DFT results

Q: What does PET-OMAD-S (machine-learned potential) give for D019 Ti3In (P63/mmc)?
A: The lowest ω_opt(Γ) (< 0 if imaginary) is 44.69 cm⁻¹.

Q: What does r2SCAN give for BeBrI3Na2 (Cm, monoclinic)?
A: The lowest ω_opt(Γ) (< 0 if imaginary) is 31.72 cm⁻¹, the average ε_∞ is 3.004 and the direction-averaged n(0) is 1.733.

Q: What does HSE06 give for ZrCoNiGa (F-43m)?
A: The calculated bandgap E_g for a single spin orientation is 1.28 eV.

Task: estimate the r²SCAN+rVV10 result for Sb2F7 (P21/m).
Answer: conduction-band effective mass along b 1.8 m_0, electron effective mass at 16° from the c axis 2.5 m_0 and effective electron mass at 16° to the a* axis 5.8 m_0

Q: What does r²SCAN+U give for F12Fr2LiMn3 (R-3, rhombohedral)?
A: The electron effective mass in the ab plane is 9.0 m_0 and the m_e* along c is 3.4 m_0.

Task: estimate the r2SCAN result for ScZr3 (P63/mmc).
Answer: imaginary part of the interband dielectric function at 0.5 eV 61, imaginary part of the interband dielectric function at 0.75 eV 47, imaginary part of the interband dielectric function at 1 eV 45, imaginary part of the interband dielectric function at 1.25 eV 37, imaginary part of the interband dielectric function at 1.5 eV 29 and imaginary part of the interband dielectric function at 2 eV 29

Task: estimate the r²SCAN+rVV10 result for P63/mmc SrIn2P2(0001) on Fm-3m Rb2Se(111).
Answer: separation work 0.38 J m-2, minimum distance across the interface d_min 2.82 Å and dipole-induced potential shift at the interface 3.49 eV

Task: estimate the r²SCAN + SOC result for C15H14N4O (P21, monoclinic).
Answer: spin splitting ΔE_VB 0.00 meV and SOC-induced conduction-band spin splitting 0.00 meV

Q: What does r²SCAN+rVV10 with HSE06 band edges give for Pb-site Tm in rock-salt PbTe (in the growth regime where the defect forms most readily) (remark: further charges may be stable)?
A: The defect formation enthalpy with the Fermi energy at midgap is -0.11 eV.

Task: estimate the r2SCAN result for AgGe2SrZn (I-4m2, tetragonal).
Answer: N(E_F) 0.21 per eV per atom

Q: What does LDA give for an isolated sheet of MoSeTe (Pnnm, orthorhombic) (layer count 1) (remark: doubtful: it includes the strain energy of another functional's geometry)?
A: The formation energy per atom is -0.38 eV per atom.

Q: What does r2SCAN give for the (21-34) surface of In3CrO6 (R-3)?
A: The surface ionization potential (IP) is 4.58 eV.

Task: estimate the PBEsol result for GaInYZr (P4mm, tetragonal) (remark: doubtful).
Answer: average band velocity magnitude at E_F 2.923 10⁵ m/s

Q: What does BLYP give for Ag3AsSe4 (P-43m, cubic)?
A: The atomic volume is 29.7 Å3/atom.

Task: estimate the r2SCAN result for Cr (Im-3m).
Answer: calculated band gap 0.00 eV
In experiments on it, the band gap is 0 eV (a metal, no gap).

Task: estimate the r2SCAN result for Au2La6NNi (P21/c, monoclinic).
Answer: plasma frequency ω_p 1.75 eV, rms electron group velocity at E_F 2.05 ×10⁵ m/s, ρ_0λ product 35.7 ×10⁻¹⁶ Ω m², lowest Drude plasma frequency 1.42 eV, plasma frequency along the direction where it is highest 2.16 eV and ρλ product along the best axis 24.8 ×10⁻¹⁶ Ω m²

Task: estimate the r2SCAN result for FeGe2Ni5(102) (I41/amd, tetragonal).
Answer: E_surf 1.49 J m-2

Task: estimate the r2SCAN result for Mg6SiSn2 (Immm, orthorhombic) (at 300 kelvin).
Answer: 50% thermal conductivity accumulation frequency at 100 nm grain size 69 cm⁻¹ and 90% thermal conductivity accumulation frequency at 100 nm grain size 205 cm⁻¹

Q: What does r²SCAN+rVV10 give for Ca4Pd3Sb8 (P-4m2, tetragonal)?
A: The product of resistivity and electron mean free path along the least favourable axis is 89.3 ×10⁻¹⁶ Ω m².

Q: What does r²SCAN+rVV10 give for AsGeK (P63mc, hexagonal)?
A: The energy offset between the first and second valence bands is 0.80 eV.

Q: What does r2SCAN give for BaO2Zn (R-3m, rhombohedral)?
A: The lattice parameter a is 4.102 Å, the c is 18.32 Å, the crystallographic density D_x is 4.379 g/cm3, the ⟨d_NN⟩ is 1.990 Å and the avg. distance from Zn to its 2 NNs is 1.753 Å.

Q: What does MACE-MPA-0 (machine-learned potential) give for Ti2Zn3Ga (Pmm2)?
A: The lowest ω_opt(Γ) (< 0 if imaginary) is 91.20 cm⁻¹.

Task: estimate the SevenNet-0 (machine-learned potential) result for Hg5Se2Te4Zn (P3m1, trigonal).
Answer: G_Hill 8.73 GPa, Young's modulus (Voigt–Reuss–Hill average) 24.25 GPa, elastic stiffness constant C11 47.46 GPa, elastic stiffness constant C12 28.81 GPa, elastic stiffness constant C13 28.61 GPa and elastic stiffness constant C33 60.32 GPa

Task: estimate the r²SCAN+rVV10 result for Pm-3m Sc3InN(100) on Fm-3m Au(100).
Answer: separation work 2.94 J m-2, minimum distance across the interface d_min 2.73 Å and Φ(film) − Φ(substrate) -1.76 eV

Q: What does r2SCAN give for Ca2MgNSn (P4/mmm, tetragonal)?
A: The minimum Mg–N interatomic distance is 2.08 Å, the minimum Ca–N interatomic distance is 2.52 Å and the minimum Ca–Sn interatomic distance is 3.27 Å.

Q: What does r²SCAN+rVV10 give for Cl5NaRb2Sr (Cmc21, orthorhombic)?
A: The n-type DOS effective mass is 0.44 m_0, the effective density of states in the conduction band at 300 K is 7.3e+18 cm⁻³, the E_CB2 − E_CB1 is 0.25 eV, the hole eff. mass is 17 m_0, the density of states effective mass of holes is 12 m_0 and the 300 K effective density of valence-band states N_V is 9.8e+20 cm⁻³.

Q: What does r²SCAN with HSE06's opening give for amorphous SiO2/largely crystalline HfO2 with an oxide layer of 75% Ti and 25% Lu (remark: a learned potential made the glass)?
A: The calculated slab bandgap is 4.259 eV.

Q: What does HSE06+D3(BJ) give for a sheet of Mo2ReSe6 (Cm) (2 layers)?
A: The calculated band gap is 0.00 eV.

Task: estimate the r²SCAN+U result for K2MnO7V2 (P-421m, tetragonal).
Answer: constant-volume specific heat (Cv, 298 K) 0.664 kJ/(kg K)

Q: What does SevenNet-l3i5 (machine-learned potential) give for BiClS2Zn (C2/m, monoclinic)?
A: The bulk modulus is 38 GPa.

Q: What does r2SCAN give for F11GaNb2 (Ibam, orthorhombic)?
A: The crystallographic density D_x is 3.30 g/cm3.

Q: What does Meep, on r²SCAN give for Gd2O2Te (I4/mmm, tetragonal) (gap: own, wavelength: 248, period: 100, width: 30, height: 150)?
A: The extinction ratio of the wire grid at 248 nm is 47.3 dB and the WGP transmittance at 248 nm is 41 %.